Values from experiment

composition	formation enthalpy (experimental) [kJ/mol]
PbSiO3 (P2/c, 298.15 K)	-1145
Cu2Se (P21/c, powder, 298.15 K)	-59.31
CoSi (P213, 298 K)	-94.59
GaPd (P213, by high-temperature direct synthesis calorimetry)	-143
CsF (Fm-3m, 298 K)	-545.1
LaPb3 (Pm-3m, 300 K)	-229.3
HoPO4 (I41/amd, powder, 298.15 K)	-1972
Ba5Si3 (P4/ncc, by Knudsen effusion)	-339
In2O3 (Ia-3, 298 K)	-925.8
Li2SiO3 (Cmc21, powder, 298.15 K)	-1648
KH (Fm-3m, powder)	-57.7
GdRh2 (Fd-3m, by direct synthesis calorimetry)	-196